Computed values

ordered Sn₀.₄Si₀.₆ (Cm), in the Ge₂Si₃ lattice | r2SCAN | lowest zone-center optical phonon frequency (negative if imaginary): -33.45 cm-1
Ba₃NSe (C2/c) | r²SCAN+rVV10 | elastic stiffness constant C11: 48.6 GPa | elastic stiffness constant C12: 21.6 GPa | elastic stiffness constant C13: 16.0 GPa | elastic stiffness constant C22: 41.6 GPa | elastic stiffness constant C23: 17.8 GPa | elastic stiffness constant C33: 29.5 GPa
LaYNBr₃ (C2/m) | r²SCAN+rVV10 | main component Vzz of the EFG tensor at La: 10.2 ×10²¹ V/m² | La-site field-gradient asymmetry parameter: 0.91 | La quadrupolar coupling constant CQ (absolute value): 50.8 MHz | highest La NQR frequency: 9.90 MHz | main component Vzz of the EFG tensor at Y: 10.6 ×10²¹ V/m² | Y-site field-gradient asymmetry parameter: 0.41
Ba5Sb4 (Cmce), (201) surface, ending in half a plane of Ba over Ba and 2 Sb | r²SCAN+rVV10 | outward shift δz of outer Ba atoms with respect to mid-slab: -0.33 Å
lithium bismuth sulfide LiBiS (P2₁/m) | PBE0 | computed bandgap: 0.45 eV
amorphous Sb44Se56 | r²SCAN+rVV10 (remark: a learned potential made the glass; its conductivities tend to be high) | minimum thermal conductivity κ_min at 300 K from the Cahill model: 0.26 W m-1 K-1 | Cahill minimum lattice thermal conductivity κ_min at high temperature: 0.27 W m-1 K-1 | longitudinal acoustic (LA) sound velocity vLA: 2.28 km/s | transverse sound velocity: 1.23 km/s
intermetallic MnPt₁₂Al₃ (P4/mmm) | r2SCAN | mean Mn Bader volume: 9.6 Å3 | mean Pt Bader volume: 17.6 Å3 | mean Al Bader volume: 5.1 Å3
Ti3Ru4Cu (Pmmm) | PBEsol | bulk modulus: 234 GPa
Sb₂S₃ (P-1), 300 K | r²SCAN+rVV10 | a-axis lattice thermal conductivity: 0.88 W m-1 K-1 | lattice thermal conductivity along [010]: 0.89 W m-1 K-1 | c-axis lattice thermal conductivity: 0.52 W m-1 K-1 [observed: Sb2S3 (Pnma): thermal conductivity = 1.3 W/(m K) (300 K)]
potassium gold selenide K₂Au₂Se₃ (C2/c) | r²SCAN+rVV10 | formation energy: -0.68 eV/atom
CaSb2Te4 (R-3m) | r²SCAN + SOC (remark: The undoped crystal's own electrons and holes change the coefficient by 10 μV/K or more up to 10¹⁸ per cm³ at 600 K and up to 10¹⁹ at 900 K, and the second set's often at heavier doping and lower temperature too. Those values, of which some even have their sign reversed, hang on the gap, and on giving electrons and holes the same relaxation time. r2SCAN usually makes a gap too narrow. HSE06 gives these bands a gap of 0.53 eV) | intrinsic carrier concentration at 300 K: 3.2e+15 cm^-3 | intrinsic carrier concentration at 600 K: 4.6e+17 cm^-3 | intrinsic carrier concentration at 900 K: 3.9e+18 cm^-3
BaPdTe (F-43m), on the lattice of CaPdTe | PBEsol | computed min. direct gap: 1.248 eV
LaRu2Ga2C (P4/mmm) | r2SCAN | main component Vzz of the EFG tensor at La: -8.48 ×10²¹ V/m² | La-site field-gradient asymmetry parameter: 0.00 | La quadrupolar coupling constant CQ (absolute value): 42.3 MHz | highest La NQR frequency: 9.05 MHz | main component Vzz of the EFG tensor at Ru: 4.16 ×10²¹ V/m² | Ru-site field-gradient asymmetry parameter: 0.04
AuGeTeO₆ (C2/c) | r2SCAN | nearest-neighbour Ge–O distance: 1.85 Å | nearest-neighbour Te–O distance: 1.90 Å | nearest-neighbour Au–O distance: 2.12 Å
cadmium mercury zinc selenide CdHgZnSe₃ (Pmm2) | Stillinger-Weber (force field) | lowest zone-center optical phonon frequency (negative if imaginary): 39.76 cm-1
Si₃N₄(0001) [P6₃/m]/GeSb₂Te₄(0001) [R-3m], fit 2 | r²SCAN+rVV10 with HSE06 band edges | valence band offset of the film with respect to the substrate: -0.284 eV | conduction band offset of the film with respect to the substrate: 5.28 eV
strontium iridium phosphide SrIr₂P₂ (P3₂21) | HSE06 + SOC | Seebeck coefficient Sa of the undoped material at 300 K: -277 μV/K | Seebeck coefficient Sa of the undoped material at 600 K: -201 μV/K | Seebeck coefficient Sa of the undoped material at 900 K: -166 μV/K | Seebeck tensor component Scc at 300 K without doping: 76 μV/K | Seebeck tensor component Scc at 600 K without doping: 74 μV/K | Seebeck tensor component Scc at 900 K without doping: 44 μV/K
Pm₂O₂(CO₃) (Cmcm) | r2SCAN | a-axis electron effective mass: 0.76 m_e | effective electron mass in the b direction: 0.80 m_e | me* along c: 2.5 m_e
cubic perovskite CaFeO₃ | LDA | electronic DOS in a window of about ±0.2 eV centered on the Fermi energy: 0.241 states/eV per atom | DOS spin polarization near EF: -35.43 % | maximum site-projected spin moment: 2.584 μB [observed: CaFeO3 (Pnma): ordered moment = 3.5 μB (for Fe, the larger of two Fe moments, in a spiral model, at 15 K, by neutron diffraction, on a powder)]
intermetallic Hf₃Zn₂Al₄ (C2/m) | r2SCAN | main component Vzz of the EFG tensor at Zn: 2.37 ×10²¹ V/m² | Zn-site field-gradient asymmetry parameter: 0.02 | Zn quadrupolar coupling constant CQ (absolute value): 7.00 MHz | highest Zn NQR frequency: 2.10 MHz
LiAcPd2Ge2 (P-3m1) | r2SCAN | ρλ along the worst axis: 19.4 ×10⁻¹⁶ Ω m²
intermetallic Mo₂IrCuAl₂ (F222) | HSE06 | formation energy: -0.21 eV/atom
LiCa₄B₃N₆ (Im-3m), 300 K | r2SCAN | 100 × F_cubic/F_harmonic at classical thermal displacements: 16 | percentage of the inverse lifetime of heat-carrying phonons due to four-phonon collisions: 14
pentahydroborite (CaB₂O(OH)₆·2H₂O), electrons in the conduction band | HSE06 + SOC | absolute Seebeck coefficient S(T = 300 K) at doping level N = 1e+18 cm⁻³: -417 μV/K | absolute Seebeck coefficient S(T = 300 K) at doping level N = 1e+19 cm⁻³: -225 μV/K | absolute Seebeck coefficient S(T = 300 K) at doping level N = 1e+20 cm⁻³: -75 μV/K
double perovskite Ca₂ScNbO₆, temperature: 300, mass of: Ca, mass: 120.0 | Boltzmann equation in r²SCAN, with Ca's mass set to 120 | directionally averaged κL at 300 K from the r2SCAN phonon BTE with one element's mass altered: 4.09 W m-1 K-1 | r2SCAN Boltzmann-transport lattice thermal conductivity κl along the best-conducting direction at 300 K after mass substitution on one element: 4.45 W m-1 K-1 | lattice thermal conductivity along the least conductive direction at 300 K (BTE, r2SCAN, one element's atomic mass modified): 3.84 W m-1 K-1 | lattice thermal conductivity anisotropy κ_max/κ_min at 300 K with one element's mass changed (BTE, r2SCAN): 1.16 | isotopically pure average lattice thermal conductivity at 300 K (r2SCAN, BTE, one element's mass changed): 4.11 W m-1 K-1 | average phonon linewidth-to-frequency ratio at 300 K from the r2SCAN Boltzmann transport equation with the mass of one element modified: 3.10 %
SiTe₂(0001) [P-3m1]/GeSb₂Te₄(0001) [R-3m] stack, fit 2 | r²SCAN+rVV10 (remark: this method failed a lab check: work of separation) | work of separation: 0.269 J/m2
MnFe₂Sb₂(PO₄)₆ (R-3) | r²SCAN+U and HSE06 | static k value: 8.3
copper silicide Cu₃Si (Fm-3m) | r2SCAN | Drude plasma energy ħΩ_p: 7.89 eV | rms band velocity at the Fermi level: 11.3 ×10⁵ m/s | ρλ: 8.97 ×10⁻¹⁶ Ω m²
intermetallic MgIn₂ (C2/c) | r2SCAN (remark: doubtful) | lowest zone-center optical phonon frequency (negative if imaginary): 26.70 cm-1
zirconium niobium aluminum carbide ZrNbAlC (P6₃mc) | r2SCAN | bulk modulus: 158 GPa
barium magnesium tantalum nitride BaMgTaN₃ (Cmcm) | r2SCAN | a-axis electron effective mass: 0.29 m_e | me* along c: 0.40 m_e | effective electron mass in the b direction: 2.6 m_e
manganese tantalum sulfide MnTa₂S₆ (C2/m), 300 K | r²SCAN+rVV10 | a-axis lattice thermal conductivity: 2.7 W m-1 K-1 | lattice thermal conductivity along [010]: 29 W m-1 K-1 | c-axis lattice thermal conductivity: 11 W m-1 K-1